Crystal  Space group  System  Functional  Remark  Result  measured
trigonal MoSeS  P-3m1  -  r2SCAN+rVV10  -  one-dimensional r.m.s. amplitude of vibration of molybdenum atoms at 298 K 0.066 angstrom; one-dimensional r.m.s. amplitude of vibration of selenium atoms at 298 K 0.075 angstrom; one-dimensional r.m.s. amplitude of vibration of sulfur atoms at 298 K 0.076 angstrom  -
Zr3Al  Pm-3m  -  r²SCAN  -  energy liberated by reaction with solid Al 1.16 eV per Al atom; first-step mass gain due to Al uptake 11.2 %  -
cubic KVCl6 (potassium vanadium chloride)  F-43m  uniaxial strain ∥ [111]: +2%  HSE  doubtful  m_e* 2.29 m_e  -
chalcostibite CuSbS2  Pnma  -  rVV10  -  mean atomic volume 22 Å3/atom  volume 20.70 Å³/atom (diffraction)
Li6YLuP4  C2/m  -  r²SCAN  -  lowest Γ-point phonon frequency excluding acoustic modes (imaginary reported as negative) 94.49 cm⁻¹  -
cubic intermetallic EuPb3  Pm-3m  -  r²SCAN  -  modulus of rigidity 23.3 GPa; elastic modulus 59.3 GPa; Poisson's ratio σ 0.27; volumetric mass density 10.7 g/cc; bulk modulus (K) 43.4 GPa; Ranganathan–Ostoja-Starzewski anisotropy index 0.08  -
trigonal K2PdC2 (potassium palladium carbide)  P-3m1  hole transport  HSE06 + SOC  -  S at carrier concentration 1e+18 cm⁻³ and T = 300 K 719 μV K⁻¹; S at carrier concentration 1e+19 cm⁻³ and T = 300 K 521 μV K⁻¹; S at carrier concentration 1e+20 cm⁻³ and T = 300 K 323 μV K⁻¹; S at carrier concentration 1e+21 cm⁻³ and T = 300 K 124 μV K⁻¹  -
cubic PdBiSb (palladium bismuth antimonide)  F-43m  -  r2SCAN+rVV10  -  mean atomic volume 25 Å3/atom  -
tetragonal intermetallic YScIn  I4mm  -  r²SCAN  -  imaginary dielectric function ε_2 (interband only) at 3 eV 13; imaginary dielectric function ε_2 (interband only) at 5 eV 6.0  -
monoclinic LaSiP3  P2_1/c  P-site Se (Se_P), Wyckoff site 4e at 0.32, 0.71, 0.74, growth conditions giving the lowest defect formation energy  r2SCAN with HSE06 band edges  further charges may be stable  formation energy in the +1 charge state with the Fermi level at the valence band maximum -0.21 eV; formation energy in the 0 charge state with the Fermi level at the valence band maximum 1.04 eV; formation energy in the -1 charge state with the Fermi level at the valence band maximum 2.79 eV  -
tetragonal Hf2TiInC (hafnium titanium indium carbide)  P4/mmm  neutral C vacancy (V_C), vs. pure elements, 30 atoms/cell  r2SCAN+D3(BJ)-ATM+SOC  doubtful: it includes the strain energy of another functional's geometry  E_form 2.5 eV  -
monoclinic intermetallic Ir2Ag5  C2/m  -  HSE  -  lowest Γ-point phonon frequency excluding acoustic modes (imaginary reported as negative) 67.94 cm⁻¹  -
trigonal CaMg2P2 (calcium magnesium phosphide)  P-3m1  uniaxial strain ∥ [0001]: -1.2%  GGA-PBEsol  -  lowest Γ-point phonon frequency excluding acoustic modes (imaginary reported as negative) 166.4 cm⁻¹; mean phonon thermal conductivity κ_ph at a temperature of 300 K 8.053 W/m-K; κ_lat ⊥ c at 300 K 8.077 W/m-K; c-axis lattice thermal conductivity at 300 K 8.003 W/m-K; Tr(κ_L)/3 at 300 K with zero isotopic mass variance 8.257 W/m-K  -
rhombohedral Sc6TeO12  R-3  native O interstitial (O_i), at the defect's most favorable μ limit  r2SCAN with HSE06 band edges  -  formation energy in the +2 charge state with the Fermi level at the valence band maximum 1.12 eV; formation energy in the +1 charge state with the Fermi level at the valence band maximum 1.54 eV; formation energy in the 0 charge state with the Fermi level at the valence band maximum 2.83 eV; formation energy in the -1 charge state with the Fermi level at the valence band maximum 5.80 eV; formation energy in the -2 charge state with the Fermi level at the valence band maximum 7.85 eV  -
orthorhombic intermetallic BaLa3Ga4  Pmmn  -  r²SCAN  -  mean atomic volume 30 Å3/atom  -
Na2SeO3  P21/c  -  r²SCAN  -  ∂E_g/∂p -12.2 meV/GPa; calculated change in band gap per unit volumetric strain 0.44 eV; calculated direct band gap deformation potential ∂E_g,dir/∂ln V 0.34 eV; bulk modulus (K) 36.3 GPa  -